Task: estimate the r2SCAN+rVV10 result for trigonal SrLaRh in P3m1.
Answer: unscreened plasma energy of free electrons 2.09 eV, lowest plasmon 10.04 eV, sunlight absorbed by an opaque piece 49 %, daylight through a 10 nm film 33 %, width of hyperbolic range 0.00 eV and mean interband ε2 from 800 to 2500 nm 28

Q: What does AMSET without the carriers' screening of phonons (r2SCAN's bands fitted to HSE06's, with spin-orbit coupling) give for tetragonal Ag$_{2}$InGaS$_{4}$ in I$\bar{4}$?
A: The mobility of electrons at 900 K by AMSET is 60 cm²/(V s), the peak power factor with electrons at 900 K by AMSET is 5.0 μW/(cm K²), the Seebeck coefficient with 10¹⁹ electrons per cm³ at 900 K by AMSET is -230 μV/K, the peak figure of merit with electrons at 900 K for an assumed lattice is 0.35, the mobility of electrons at 900 K by AMSET along the second-best axis is 58 cm²/(V s) and the rate at which polar phonons scatter electrons in the pure crystal at 900 K is 122.6 per ps.

Task: estimate the r²SCAN result for a neutral missing oxygen atom (v$_{\mathrm{O}}$) in hexagonal InGaO$_{3}$ (site 4f at 1/3 2/3 0.09, O-rich).
Answer: unrelaxed formation energy 4.84 eV and change of net moment 0.0 μB

Q: What does r²SCAN give for TaNi2 in Cmmm (on the lattice of TaRh2) (remark: without LO-TO splitting)?
A: The highest zone-center phonon frequency is 149 cm⁻¹.

Q: What does HISS give for monoclinic La$_{4}$Bi$_{3}$Te in P2/c (+1% biaxial strain in the (100) plane)?
A: The theoretical band gap is 0.00 eV.

Task: estimate the the study of adsorption in HSE06 (starting from r2SCAN's structures) result for the (131) monoclinic Zr$_{6}$CN$_{5}$ surface in C2/m.
Answer: adsorption energy of O by HSE06 -0.68 eV

Q: What does GAM give for Li3NbSe2Te2 in Cmm2?
A: The volume is 35.4 Å³ per atom.

Q: What does HSE06 + SOC give for orthorhombic Ba$_{2}$TiSe$_{3}$S in Immm?
A: The undoped Seebeck coefficient (300 K) is -314 μV/K, the undoped Seebeck coefficient (600 K) is -169 μV/K and the undoped Seebeck coefficient (900 K) is -120 μV/K.

Q: What does r2SCAN + SOC give for electron transport in trigonal molybdenum sulfoselenide (MoSeS) in P$\bar{3}$m1 (remark: The undoped crystal's own electrons and holes change the coefficient by 10 μV/K or more up to 10¹⁹ per cm³ at 900 K, and the second set's often at heavier doping and lower temperature too. Those values hang on the gap, and on giving electrons and holes the same relaxation time. r2SCAN usually makes a gap too narrow. HSE06 gives these bands a gap of 1.26 eV)?
A: The highest power factor over relaxation time (with a coefficient of at least 100 microvolt per K, 300 K) is 24 ×10¹⁰ W/(m K² s).

Task: estimate the r²SCAN result for tetragonal YPd$_{5}$Al$_{2}$ in I4/mmm.
Answer: states at the Fermi level per eV per atom of its element (Y 4d) 0.24, states at the Fermi level per eV per atom of its element (Pd 4d) 0.15 and states at the Fermi level per eV per atom of its element (Al 3p) 0.27

Q: What does LDA give for a two-dimensional structure of tetragonal Ca$_{2}$FeO$_{3}$Br in P4/nmm (1 layer) (remark: not the ground state; doubtful: it includes the strain energy of another functional's geometry)?
A: The formation energy is -2.47 eV per atom.

Q: What does r2SCAN shifted to the HSE06 gap give for tetragonal sodium octafluoroprotactinate (Na$_{3}$PaF$_{8}$) in I4/mmm?
A: The onset of direct absorption at 1 per μm is 6.78 eV, the theoretical onset above band gap is 0.15 eV, the onset of direct absorption at 10 per μm is 6.91 eV, the direct absorption at 589 nm is 0.00 per μm and the efficiency of an ideal solar cell 0.5 μm thick by direct absorption is 0.0 %.

Task: estimate the r²SCAN result for hexagonal iridium monoboride (IrB) in P$\bar{6}$m2.
Answer: field gradient Vzz (B) 0.28 ×10²¹ V/m², field gradient's asymmetry (B) 0.00, quadrupole coupling size (B) 0.278 MHz and highest NQR line (B) 0.139 MHz

Q: What does r²SCAN give for the (10-4) surface of Y2RuO6 in P21/c?
A: The surface energy is 0.73 J/m².

Task: estimate the r²SCAN result for triclinic Cu$_{3}$Nb$_{2}$O$_{8}$ in P$\bar{1}$ (at 600 K).
Answer: frequency below which heat is carried (50%) 58 cm-1 and frequency below which heat is carried (90%) 292 cm-1

Q: What does HSE give for neutral antisite cobalt on the nickel sublattice (Co$_{\mathrm{Ni}}$) (site 1 of 4) in monoclinic Co$_{3}$Ni$_{4}$Al$_{7}$ in Pm (28-atom cell, from the pure elements) (remark: doubtful: it includes the strain energy of another functional's geometry)?
A: The formation energy is -2.10 eV.

Task: estimate the r2SCAN+rVV10 result for the WC(10$\bar{1}$1) (P$\bar{6}$m2)/MoS$_{2}$(0001) (P6$_{3}$/mmc) interface.
Answer: shortest distance across 2.42 Å and interface dipole -0.62 eV

Q: What does a hybrid's calculation of manganese's light (HSE06 ΔSCF on r2SCAN+U's structure, scaled to measurement) give for trigonal Ca$_{3}$Al$_{3}$SbSi$_{2}$O$_{14}$ in P321?
A: The energy of Mn²⁺'s emission is 1.999 eV.

Task: estimate the r²SCAN result for tetragonal K$_{2}$BaTa$_{2}$O$_{7}$ in I4/mmm.
Answer: net magnetic moment 0.00 μB per atom

Q: What does HSE give for the (101) tetragonal Ti$_{5}$AlPb$_{2}$ surface in I4/mcm (6.9 Å film)?
A: The work function is 3.71 eV.

Task: estimate the HSE result for BaMg2Hf2O7 in I4/mmm.
Answer: theoretical band gap 5.22 eV

Task: estimate the r2SCAN + SOC result for tetragonal RbHgClF$_{2}$ in P4/mmm.
Answer: valence spin splitting 0.00 meV, valence spin splitting coefficient α 0.00 eV Å, conduction spin splitting 0.00 meV and conduction spin splitting coefficient α 0.00 eV Å

Task: estimate the r2SCAN with HSE06's shift result for amorphous SiCaBO$_{x}$N$_{y}$ (Si:Ca:B = 86:8:6, O:N = 21:79) (remark: a learned potential made the glass).
Answer: theoretical Tauc gap 4.579 eV and refractive index at 633 nm 1.938

Q: What does r2SCAN+rVV10 give for Sr2ZnSbAs in Cmc21?
A: The elastic constant (C11) is 110 GPa, the elastic constant (C12) is 28.8 GPa, the elastic constant (C13) is 17.8 GPa, the elastic constant (C22) is 71.5 GPa, the elastic constant (C23) is 18.3 GPa and the elastic constant (C33) is 62.8 GPa.

Task: estimate the r²SCAN result for hexagonal dizirconium silicide (Zr$_{2}$Si) in P6$_{3}$/mmc.
Answer: theoretical band gap 0.00 eV
Experiment gives Zr2Si (tetragonal, I4/mcm) a band gap of 0 eV (metallic, no gap).

Q: What does r2SCAN+rVV10 give for monoclinic CsLiPuCl$_{5}$ in C2/c?
A: The hole mass (along c) is 13 m_e.

Q: What does GGA-PBEsol give for rhombohedral Ga$_{4}$NP$_{2}$Sb in R3m?
A: The volume is 19.7 Å³ per atom.

Q: What does PET-OMat-S (machine-learned potential) give for hexagonal Ca$_{2}$Zn$_{2}$GeSn in P$\bar{6}$m2 (remark: without LO-TO splitting)?
A: The highest zone-center phonon frequency is 219 cm⁻¹.

Task: estimate the r2SCAN+SOC result for a nitrogen atom occupying a sulfur lattice site (N$_{\mathrm{S}}$) (site 1 of 3) in a sheet of TaWS$_{3}$Se (1 in 18) (remark: doubtful: it includes the strain energy of another functional's geometry).
Answer: substitution energy 1.62 eV

Q: What does GGA-PBEsol give for monoclinic InHBr in C2/m (remark: doubtful)?
A: The lowest optical phonon at the zone centre (negative if imaginary) is -76.25 cm⁻¹.

Q: What does r²SCAN give for In8GaBi2 in C2/m?
A: The width of hyperbolic range is 0.00 eV and the mean interband ε2 from 800 to 2500 nm is 88.

Task: estimate the r²SCAN result for orthorhombic AuTa$_{2}$S$_{4}$ in Imm2.
Answer: states at Fermi level with spin-orbit coupling 0.45 per eV per atom